CaCrSb (P4/nmm), transition: Néel by r2SCAN+rVV10 fit to orders -> Weiss constant from a fit to ordered spin states -1980 K, magnon bandwidth W from a fit to the energies of magnetic configurations 156 meV, spin-wave speed c from a spin model fitted to the energies of magnetic orderings 45.9 km/s
monoclinic LuHf2TaO8 (P2) by HSE -> calculated energy gap 5.50 eV
hexagonal NaPd5 (P6/mmm) by GGA-PBEsol -> D_calc 8.91 g/cc, DOS at the Fermi level 0.78 per eV per atom
LaThIr2 (Pmmn) by GGA-PBE -> D_calc 13.14 g/cc, formation energy with respect to competing phases -8 meV/atom, atomization energy per atom 7.15 eV atom⁻¹, DOS at the Fermi level 0.49 per eV per atom
tetragonal SrZnAsF (P4/nmm) by r2SCAN+rVV10 -> ΔEf -2.14 eV atom⁻¹
AgAl (I41/amd) by GGA-PBEsol -> second-order elastic constant C13 75.92 GPa, second-order elastic constant C33 162.8 GPa, second-order elastic constant C44 8.14 GPa, νH 0.436, polycrystalline P-wave velocity 4.192 km/s, S-wave velocity of the polycrystalline material 1.414 km/s
rhombohedral NaHfF5 (R-3) by r²SCAN -> cell volume per atom 12.4 Å³ per atom
hexagonal Hf2Re3Rh (P6_3/mmc) by r²SCAN -> D_calc 16.73 g/cc, formation energy with respect to competing phases 67 meV/atom, atomization energy per atom 7.30 eV atom⁻¹, DOS at the Fermi level 0.85 per eV per atom
Ta2O5 (C2/m) by HSE06+D3 -> cell volume per atom 13.6 Å³ per atom; vs measured: Ta2O5 (Pmmm): volume = 12.73 Å³/atom (diffraction)
cubic Zr2TcIr (Fm-3m) by r2SCAN with the coupling to phonons -> γ (r2SCAN) 2.34 mJ/(mol K²)
monoclinic ordered Sr1.25Ca0.75Si (Pm) by r²SCAN -> electron density-of-states effective mass 0.36 m_e, electron effective mass in the lightest direction 0.13 m_e, heaviest principal electron mass 0.69 m_e, energy separation to the next conduction band at the CBM 0.82 eV, hole density-of-states effective mass 2.29 m_e, hole effective mass in the lightest direction 0.64 m_e
HfTaNbN3 (I4mm) by GGA-PBEsol -> ΔEf -1.38 eV atom⁻¹
hcp Re (P6_3/mmc), ε_biax = +1.2% in the (0001) plane by GGA-PBE -> softest optical mode frequency at q = 0 (negative if unstable) 95.10 1/cm
Cs2SnO3 (Cmcm) by r²SCAN -> D_calc 5.60 g/cc, formation energy with respect to competing phases -51 meV/atom, atomization energy per atom 3.94 eV atom⁻¹
10^18.5 cm⁻³ P-doped CuAlS2 from growth at 600 °C, Cu share 0.6 and anion share 0.7 by r2SCAN -> common logarithm of the solubility per cubic centimeter 12.58, supersaturation in energy terms 1.03 eV
Bi4Sb2Te9 (C2/m), sheet, 2 layers by PBE+D3(BJ) -> energy of cleavage 0.45 J m⁻²
Sr2TaMoO6 (P4/mbm) by r²SCAN -> total magnetic moment per atom 0.00 Bohr magnetons per atom
zinc-blende AlP (F-43m), (110) biaxial strain, ε∥ = +1.6%, ε⊥ = 0 by WC -> softest optical mode frequency at q = 0 (negative if unstable) 415.2 1/cm
NaFe2CuAs2 (P4/nmm) by r²SCAN -> total magnetic moment per atom 0.00 Bohr magnetons per atom
hexagonal PaRh6GaAs3 (P-6m2) by r²SCAN -> calculated energy gap 0.00 eV
rhombohedral LiTaMoO6 (R3) by r²SCAN -> ΔEf -2.53 eV atom⁻¹
orthorhombic LiCaAs (Pnma) by r²SCAN -> D_calc 3.30 g/cc, atomization energy per atom 3.41 eV atom⁻¹
monoclinic Si2H6ClF (Pc) by r2SCAN+D4 -> D_calc 1.33 g/cc, formation energy with respect to competing phases 21 meV/atom
orthorhombic perovskite BaUO3 by r2SCAN+rVV10 -> ΔEf -3.44 eV atom⁻¹; vs measured: BaUO3 (phase not stated): formation enthalpy = -1690 kJ/mol (single crystal, 298.15 K, selected value from critical review)
α-BeSO4 by r2SCAN+rVV10 -> cell volume per atom 11.3 Å³ per atom; vs measured: volume = 11.59 Å³/atom (diffraction)
LaRu3B2 (P6/mmm) by PET-OMAD-S (machine-learned potential) -> bulk modulus B 212 GPa
hexagonal MoSi2N4 (P-6m2) by HSE -> total magnetic moment per atom 0.00 Bohr magnetons per atom
monoclinic LiHgSbS3 (Cc) by r2SCAN+rVV10 -> total magnetic moment per atom 0.00 Bohr magnetons per atom
trigonal YScV2O6 (P-3m1) by MACE-MPA-0 (machine-learned potential) -> softest optical mode frequency at q = 0 (negative if unstable) 82.63 1/cm
rhombohedral B3C2N3 (R3m) by GGA-PBE -> bulk modulus B 380 GPa
monoclinic InSb2S4I (C2/m) by r2SCAN+rVV10 -> cell volume per atom 26.2 Å³ per atom
monoclinic SrSnP2S6 (P2_1) by HSE -> calculated minimum direct band gap 3.20 eV, calculated band gap with SOC 3.13 eV